Task: estimate the PBEsol+D3 result for Si$_5$C$_3$ in #215 (biaxially strained by +3% in the (001) plane).
Answer: lowest zone-center optical phonon frequency (negative if imaginary) 241.1 cm^-1

Task: estimate the HSE06@PBE result for zinc-blende CdS (biaxially strained by -0.75% in the (111) plane).
Answer: calculated electronic band gap 2.0 eV
Experiment gives unstrained CdS (sphalerite, F-43m) a band gap of 2.42 eV (298 K).

Task: estimate the r2SCAN result for BiMgK in #129.
Answer: heat of formation -0.6 eV/atom

Task: estimate the r2SCAN result for PdIrLu$_2$ in #26.
Answer: heat of formation -0.9 eV/atom

Q: What does HSE06 give for K$_3$CsF$_4$ in #214?
A: The calculated electronic band gap is 7.7 eV.

Q: What does G₀W₀@r2SCAN (with r2SCAN's spin-orbit coupling added) give for Tl3AsO4 in P63?
A: The calculated lowest direct G₀W₀ quasiparticle gap including SOC is 4.36 eV and the calculated energy difference between the lowest direct and fundamental quasiparticle gaps (G₀W₀ including spin–orbit coupling) is 0.21 eV.

Q: What does r2SCAN give for Cu$_2$TiSi$_2$ in #139?
A: The cell volume per atom is 13 Å3/atom.

Task: estimate the the learned potential PET-MAD, at its own relaxed structure and not DFT's result for NaGaTi2O6 in Pmc21.
Answer: volume after relaxation with a machine learning potential 10.17 Å3/atom, E$_f$ (MLIP energies, MLIP-relaxed geometries) -2.743 eV/atom and ML-potential decomposition energy (negative if stable, all structures relaxed with the same potential) 108 meV atom⁻¹

Q: What does r2SCAN+rVV10 give for SnMgNa$_5$Sb in #59?
A: The net spin moment is 0.0 Bohr magnetons per atom.

Task: estimate the r2SCAN+rVV10 result for NbNS4 in P-1.
Answer: cell volume per atom 24 Å3/atom

Q: What does PBEsol+DMFT at 600 K with a fixed double counting, paramagnetic give for CoNi$_2$Se$_4$ in #227 (double counting: fixed, kelvin: 600)?
A: The energy gap from paramagnetic DMFT is 0.0 eV, the effective mass enhancement from dynamical mean-field theory is 1.4, the DMFT electronic specific heat coefficient per formula unit is 14.2 mJ/(mol K²), the largest long-time local moment (z component, paramagnetic DMFT) is 0.4 Bohr magnetons and the max. local √⟨m_z²⟩ (DMFT) is 1.61 Bohr magnetons.

Q: What does r2SCAN+U give for MnMg$_4$O$_5$ in #87?
A: The volumetric mass density is 3.98 g cm⁻³ and the energy relative to competing phases is 18 meV atom⁻¹.

Task: estimate the r2SCAN+rVV10 result for CsBaSb in P63/mmc.
Answer: cell volume per atom 41 Å3/atom

Task: estimate the PBEsol result for NaCsS in #129 (P = 0.5 GPa).
Answer: hole conductivity effective mass (directional harmonic mean) 1.222 m₀

Task: estimate the r2SCAN0 result for SrCaHf2O6 in Imm2.
Answer: calculated minimum direct energy gap 6.93 eV, volumetric mass density 7.34 g cm⁻³ and energy relative to competing phases 21 meV atom⁻¹

Task: estimate the r2SCAN result for wurtz-stannite CdLi$_2$SiS$_4$.
Answer: low-frequency dielectric constant 7

Task: estimate the r2SCAN result for ZrBaTeO$_6$ in #188.
Answer: net spin moment 0.0 Bohr magnetons per atom

Q: What does r2SCAN give for InTlSe$_2$ in #194 (remark: without LO-TO splitting)?
A: The highest Γ-point phonon frequency is 204 cm^-1.

Task: estimate the PBEsol result for PtAgCu2 in P2/m (+2% biaxial strain in the (001) plane, other dimensions held).
Answer: calculated electronic band gap 0.0 eV

Task: estimate the r2SCAN result for hexagonal Pd$_2$Si.
Answer: volumetric mass density 9.45 g cm⁻³, E$_{coh}$ 4.97 eV/atom and DOS at the Fermi level 0.194 per eV per atom
In experiments on it, the density is 9.46 g/cm³ (hexagonal, large cell).

Q: What does HSE06 give for wurtzite MgTe?
A: The calculated electronic band gap is 3.4 eV.
As measured, it has a band gap of 3.49 eV (β, wurtzite, direct).

Q: What does r2SCAN give for beta-VO$_5$P in #62?
A: The cell volume per atom is 12 Å3/atom.
Measurements on it find a volume of 11.87 Å³/atom (diffraction).

Task: estimate the GW (G₀W₀@LDA) result for Cu$_2$O in #224 (biaxially strained by +1.5% in the (001) plane).
Answer: calculated E$_g$^dir 1.319 eV
Measurements on unstrained Cu2O (Pn-3m) find a band gap of 2.1 eV (direct).

Q: What does PBE give for RbF in #194?
A: The low-frequency dielectric constant is 5.
Experimentally, RbF (Fm-3m) has a static permittivity of 6.5 (table mostly at 300 K).